DFT results

Within DFT (PBEsol), BaPdC3 in P6/mmm is found to have an E_f of -0.26 eV/atom.
Within HSE06 hybrid DFT, F₂Mg in I4/m is found to have a computed E_gap of 9.50 eV. In the lab, F2Mg (P42/mnm) shows a band gap of 12.4 eV (reflectance).
Zr5Pb3C in P63/mcm was studied in DFT (PBE), where its total magnetic moment per atom equals 0.00 Bohr magnetons per atom.
MgO₃Zn₂ in P3m1 (under uniaxial strain of +0.5% in the [0001] direction) was studied in PBE0, where its computed minimum direct band gap equals 3.679 eV. When MgO3Zn2 (alloy, P63mc) is measured, the band gap is 3.99 eV (film, optical transmission).
Within r2SCAN meta-GGA, AsKTe₃Zn₄ in P6₃mc is found to have a volumetric mass density of 5.14 g/cm3, an energy above the lowest-energy combination of other phases of 123 meV atom⁻¹ and a crystal binding energy relative to isolated atoms of 2.31 eV/atom.
Within r2SCAN meta-GGA, O₄PRb₃ in I4̄2m is found to have a total magnetic moment per atom of 0.00 Bohr magnetons per atom.
Within r2SCAN meta-GGA, HfS₆Ti₂ in P2₁/m is found to have a total magnetic moment per atom of 0.00 Bohr magnetons per atom.
Within PET-OMAD-S (machine-learned potential), MgCNi3 in Pm-3m is found to have a volume per atom of 10.7 A^3/atom.
Within r2SCAN+D4, Hg2AlBr4 in P-1 is found to have an energy above the lowest-energy combination of other phases of 1 meV atom⁻¹.
Within HSE06 hybrid DFT, Cd₂F₂O in Cc is found to have a computed min. direct gap of 2.74 eV.
Within DFT (PBEsol), LiLa2RuO6 in P21/c is found to have an E_f of -2.52 eV/atom.
O₅V₃ in Cmcm was studied in DFT (PBE), where its maximum atomic magnetic moment μ_max equals 1.32 μB, its μ_0M_s equals 0.65 T, its abs((N_↑ − N_↓)/(N_↑ + N_↓)) at EF equals 100 % and its energy by which FM order is favored over the best competing order equals 8 meV per magnetic atom. Measurements on O5V3 (P2/c) find an ordered moment of 1.05 μB (for V, 1.5 K, neutron powder diffraction).
BLi₃O₈P₂ in P1̄ was studied in r2SCAN meta-GGA, where its modulus of rigidity equals 37 GPa and its Young's modulus E equals 94 GPa.
Within DFT (PBE), InN₃ScY in P3m1 is found to have a bulk modulus of 170 GPa.
CaCu₅ in P6/mmm (at the lattice parameters of CaPd₅) was studied in PW91, where its D(E) averaged from about 0.2 eV below to about 0.2 eV above EF equals 0.418 states/eV per atom.
AgCs₂F₆Ga in Fm3̄m was studied in r2SCAN meta-GGA, where its volume per atom equals 17.0 A^3/atom.
Within r2SCAN meta-GGA, CCaN₂ in R3̄m is found to have a volume per atom of 14.5 A^3/atom. As measured, it has a volume of 14.54 Å³/atom (diffraction).
An ultrathin sheet of AsGa₂I in Cm (thickness of 2 layers) was studied in rVV10, where its energy of cleavage equals 0.34 J/m².
Within HSE06 hybrid DFT, BiK₂Tl in Fm3̄m is found to have a computed min. direct gap of 0.89 eV.
CaNi5 in P6/mmm (double counting: fixed, kelvin: 600) was studied in PBEsol+DMFT at 600 K with a fixed double counting, paramagnetic, where its DMFT gap in the paramagnetic phase equals 0.0 eV, its effective mass enhancement from dynamical mean-field theory equals 1.9, its γ per formula unit (DMFT) equals 42.4 mJ/(mol K²), its maximum persistent local magnetic moment along one axis in the paramagnetic state (DMFT) equals 0.3 μB and its largest single-axis instantaneous local moment from dynamical mean-field theory equals 1.01 μB.
Within DFT (PBE), BiO₄V in P2₁/m is found to have an E_f of -1.96 eV/atom.
MgPbY in P6₃/mmc was studied in r2SCAN meta-GGA, where its E_f equals -0.46 eV/atom.
Within r2SCAN+rVV10, Cs2MnO2 in I4/mmm is found to have an energy above the lowest-energy combination of other phases of 149 meV atom⁻¹.
Within PET-OMAD-S (machine-learned potential), MgSiSe3 in R-3 is found to have an isotropic shear modulus μ (Hill approximation) of 31.36 GPa, a polycrystalline Young's modulus (Hill) of 81.43 GPa, an elastic constant C11 of 122.0 GPa, an elastic constant C12 of 52.84 GPa, an elastic constant C13 of 38.89 GPa and an elastic constant C33 of 104.4 GPa.